Simulation summary

Within r²SCAN, LaMgAg₂Al (I4̄m2) is found to have a mean Bader effective charge QB of La of 1.54 e, a mean Bader effective charge QB of Mg of 1.45 e, a mean Bader effective charge QB of Ag of -1.72 e and a mean Bader effective charge QB of Al of 0.46 e.
Ba3Nb2O2(PO4)4 (P-1) was studied in r²SCAN, where its electronic contribution to the dielectric constant equals 3.01, its phonon contribution to the static permittivity equals 7.51, its index of refraction equals 1.73, its birefringence magnitude equals 0.047, its sub-bandgap reflectance equals 0.072 and its electronic contribution to the polarizability equals 39.3 Å³ per formula unit.
Within r²SCAN, the CoGa₂Al (011) surface (Cmcm) is found to have a WF of 4.28 eV.
AgPd2S3 (P-3m1) (at 300 K) was studied in r²SCAN, where its cubic force at classical thermal amplitudes (% of harmonic) equals 18, its percentage contribution of four-phonon processes to the scattering of heat-carrying phonons equals 17 and its Wigner coherence term as a percentage of total κL equals 11.
L21 Fe₂TiGa was studied in r2SCAN+DMFT at 600 K with a fixed double counting, where its share of the density of states projected onto magnetic ions at the poorer gap edge in dynamical mean-field theory (0 if there is no gap or a wide band sets it) equals 0.00 % and its mean long-time local moment on iron in dynamical mean-field theory equals 0.45 Bohr magnetons.
Within r²SCAN, RbLi2PbF5 (P4/mmm) is found to have a hole effective mass in the ab plane of 2.9 m₀.
Within GGA-PBEsol, Rb₂InH₅ (P4/mmm) (in the unit cell of K₂InH₅) is found to have a c33 of 73.15 GPa, a c44 of 19.68 GPa, a Poisson's ratio (Hill) of 0.245, an aggregate compressional wave velocity VP of 3.585 km/s, a polycrystalline transverse sound velocity of 2.082 km/s and a θD from elastic constants of 266.5 K.
Nb₅Ge (Cmmm) was studied in r²SCAN, where its width of the hyperbolic frequency range equals 0.00 eV and its mean imaginary part of the interband dielectric function from 800 to 2500 nm equals 58.
BaAu₂SiSe₄ (I222) was studied in r2SCAN+rVV10 shifted to the HSE06 gap, where its calculated absorption onset relative to the band gap equals 1.15 eV, its photon energy hν at the 10 per micron onset of direct absorption equals 3.06 eV, its optical absorption coefficient for vertical transitions at a wavelength of 589 nm equals 0.42 per μm and its ideal PCE at 0.5 μm absorber thickness (direct transitions only) equals 11.5 %.
Within HSE, NaTlWF₆ (P3̄1c) is found to have a calculated bandgap of 1.96 eV.
Within r2SCAN+rVV10, La₆Sb₃P₂Te (C2/m) is found to have a small-sphere absorption in water over the 400–700 nm range of 11 μm²/μm³ and a small-sphere absorption in water over the 700–1350 nm range of 3.4 μm²/μm³.
Within SevenNet-0 (machine-learned potential), Zr₄Ag₃In (P4/mmm) is found to have an average volume per atom of 20.7 A^3/atom.
Ni₃Zn₂B (C2/m) was studied in r²SCAN, where its compression modulus equals 184 GPa.
A magnesium atom occupying a copper lattice site (Mg_Cu) in Cu₂InAlS₄ (I4̄) (2c position, (x, y, z) = (0, 0.5, 0.25), growth chemical potentials minimizing the defect's E_form) was studied in r2SCAN with HSE06 band edges, where its energy of formation for net charge +1 with the electron chemical potential at the VBM equals -0.68 eV, its energy of formation for net charge 0 with the electron chemical potential at the VBM equals 1.35 eV and its energy of formation for net charge -1 with the electron chemical potential at the VBM equals 4.05 eV.
Within DFT-LDA, neutral silicon on the tin site (Si_Sn) (next to 2 Ge and 2 Si) in Si₅Ge₃Sn₂ (Cm) (pure-element reservoirs, 30-atom supercell) (remark: doubtful: it includes the strain energy of another functional's geometry) is found to have a defect formation energy of -0.05 eV.
Hg₄SeS₃ (Pmn2₁) was studied in r2SCAN+rVV10, where its average volume per atom equals 26.4 A^3/atom.
The (110) surface of Co3GaAl2 (P4/mmm) (8.0 Å film) was studied in HSE, where its calculated bandgap equals 0.00 eV.
alpha-tin (Fd3̄m) was studied in r2SCAN + SOC (remark: The undoped crystal's own electrons and holes change the coefficient by 10 μV/K or more up to 10¹⁹ per cm³ at 300 K, up to 10²⁰ at 600 K and up to 10²⁰ at 900 K, and the second set's often at heavier doping and lower temperature too. Those values, of which some even have their sign reversed, hang on the overlap, and on giving electrons and holes the same relaxation time. r2SCAN can close a real gap. HSE06 gives these bands no gap), where its electrical conductivity per relaxation time σ/τ of the undoped material at 300 K equals 9.9 ×10¹⁸ per Ω m s, its electrical conductivity per relaxation time σ/τ of the undoped material at 600 K equals 14 ×10¹⁸ per Ω m s and its electrical conductivity per relaxation time σ/τ of the undoped material at 900 K equals 19 ×10¹⁸ per Ω m s.
Ba2TmRuO6 (Fm-3m) was studied in r²SCAN, where its O 2p electron count per atom (filled states) equals 5.0 and its occupied O 2p band center relative to the valence band maximum equals -2.58 eV.
Within r²SCAN, Tl₂Hg₃F₈ (C2/m) is found to have an energy above the convex hull of 55 meV per atom, a cohesive energy of the solid of 2.64 eV/atom, a density of 7.41 g/cm³ and a heat of formation with spin-orbit effects included of -1.623 eV/atom.
SrAuSn₃ (I4mm) was studied in r²SCAN, where its shear modulus G equals 10.6 GPa, its Young's modulus E equals 30.0 GPa, its Poisson's ratio σ equals 0.41, its density equals 7.66 g/cm³, its bulk modulus −V(∂P/∂V) equals 57.4 GPa and its universal anisotropy index (5G_V/GR + KV/KR − 6) equals 1.9.
Within r²SCAN, Cs₂InP (Amm2) is found to have a r2SCAN Eg w/o SOC of 0.40 eV.
Measurements on CaZrO3 (Pnma) find a bulk modulus of 154 GPa (high-pressure diffraction). calcium zirconate (R3̄) was studied in r²SCAN, where its compression modulus equals 138 GPa.
Within r²SCAN, Pd₁₂AuSn₃ (P4/mmm) is found to have a density of electronic states g(E) within roughly 0.4 eV on either side of the Fermi level of 0.687 states/eV per atom.
LaCoTeO₆ (P312) was studied in r2SCAN and r2SCAN+U, where its largest linear electro-optic coefficient equals 0.92 pm/V, its largest product of the cubed refractive index and the Pockels coefficient equals 9.19 pm/V and its largest n³r divided by the dielectric constant along the field equals 0.66 pm/V.
Mg₂InSbO₆ (R3) was studied in r²SCAN, where its highest LO frequency of the IR-active modes equals 729 cm⁻¹.
In the lab, unstrained WC (P-6m2) shows a volume of 10.38 Å³/atom (diffraction). Within r²SCAN, hexagonal WC (P-6m2) (-1.5% biaxial strain in the (11-20) plane) is found to have an average volume per atom of 10.2 A^3/atom.
Ni₂Pd₅Sn (P4/mmm) (double counting: fixed, bands: r2scan, kelvin: 600) was studied in r2SCAN+DMFT at 600 K with a fixed double counting, paramagnetic, where its paramagnetic DMFT band gap equals 0.0 eV, its largest long-time local moment (z component, paramagnetic DMFT) equals 0.64 Bohr magnetons and its largest instantaneous local magnetic moment along one axis from DMFT equals 1.05 Bohr magnetons.
MgZrCoNi (F-43m) was studied in r²SCAN, where its density of states at the Fermi level equals 0.42 per eV per atom.
A tellurium atom occupying an aluminum site (Te_Al) in Al₂MgO₄ glass was studied in HSE (remark: this method missed its lab check; a learned potential made the glass; often inside a band), where its spread (1σ) across sites of the vertical defect level above Ev for charge +2 to +3 equals 0.56 eV, its spread (1σ) across sites of the vertical defect level above Ev for charge +1 to +2 equals 0.16 eV and its spread (1σ) across sites of the vertical defect level above Ev for charge +1 to 0 equals 0.23 eV.
AgCa2GaTe4 (I-42m) was studied in MACE-MPA-0 (machine-learned potential), where its lowest Γ-point phonon frequency excluding acoustic modes (imaginary reported as negative) equals 22.61 cm⁻¹.
Within r²SCAN, CoNi₃Cu₂In₂ (Fmmm) is found to have a density of electronic states g(E) within roughly 0.4 eV on either side of the Fermi level of 0.510 states/eV per atom, a spin polarization near the Fermi level of -18.94 %, a frequency of the highest optical mode at Γ in the computed cell of 263.8 cm⁻¹ and a maximum local spin moment of 1.745 Bohr magnetons.